Computed values

1. Cs4Ag2AsP in Amm2: r2SCAN+rVV10 shifted to the HSE06 gap computed onset energy in excess of the band gap Eg 0.25 eV, direct optical absorption onset E_onset at 10 μm⁻¹ 2.28 eV, absorption coefficient at 589 nm from direct transitions 3.1 per μm, η_max of an ideal 0.5 μm thick solar cell (direct transitions only) 23.9 %
2. Cu2Au3Zn2 in C2/m: DFT (r2SCAN) real part of the dielectric function at 633 nm -17, ε2 at 633 nm 9.7
3. CsNaGa2Cl8 in R-3: hybrid DFT (HSE06) computed min. direct gap 6.13 eV, computed Eg (with SOC) 6.09 eV
4. Ba2MgH6 in P-3m1: DD-r2SCANH with spin-orbit coupling computed band gap Eg 4.78 eV
5. LuPt2Ge2 in I4/mmm: r2SCAN-L average DOS within approximately ±0.4 eV of the Fermi level 0.493 states/eV per atom
6. BaHgGeSe4 in Ama2: r2SCAN+rVV10 atomic volume 29.9 Å³ per atom; vs expt.: volume 29.65 Å³/atom (153 K, diffraction)
7. Ti5W in P6/mmm: MS0 average DOS within approximately ±0.2 eV of the Fermi level 0.994 states/eV per atom
8. Ca2Sb2S5 in P21/c, S-on-Sb antisite (S(Sb)), site 4e at 0.38 0.66 0.95: r2SCAN+rVV10 with HSE06 band edges unpaired electron count at charge +1 0.00, unpaired electron count at charge 0 1, unpaired electron count at charge -1 0.00
9. Zr5Os3C in P4/mmm: DFT (r2SCAN) ΔEf -0.62 eV/atom
10. NbIrGe in Pnma: DFT (r2SCAN) ΔEf -0.59 eV/atom
11. Cu2ZnTiS4 in I-42m, electrons as charge carriers: r2SCAN + spin-orbit coupling (remark: The undoped crystal's own electrons and holes change the coefficient by 10 μV/K or more up to 10¹⁸ per cm³ at 600 K and up to 10¹⁹ at 900 K, and the second set's often at heavier doping and lower temperature too. Those values hang on the gap, and on giving electrons and holes the same relaxation time. r2SCAN usually makes a gap too narrow. HSE06 gives these bands a gap of 1.64 eV) (PF/τ)_max (300 K, abs(S) ≥ 100 μV/K) 5.7 ×10¹⁰ W/(m K² s)
12. TaNi4 in I4/m: DFT (r2SCAN) stiffness matrix element C11 326 GPa, stiffness matrix element C12 178 GPa, stiffness matrix element C13 205 GPa, stiffness matrix element C33 293 GPa, stiffness matrix element C44 125 GPa, stiffness matrix element C66 84.7 GPa
13. C8H17N3O5 in P21: hybrid DFT (HSE06) computed band gap Eg 6.42 eV
14. Sr2P7I in P213: r2SCAN and r2SCAN+rVV10 static dielectric constant 12.0
15. Y8PtP3Se4 in R-3m: DFT (r2SCAN) principal component of the electric field gradient at the phosphorus site 0.42 ×10²¹ V/m², asymmetry parameter of the electric field gradient at P 0.46
16. 4H-SiC in P63mc, O on C's site next to a vacancy of Si: DFT (r2SCAN) trap level Et − Ev (1+/0) 0.61 eV, trap level Et − Ev (0/1-) 1.62 eV, trap level Et − Ev (1-/2-) 1.98 eV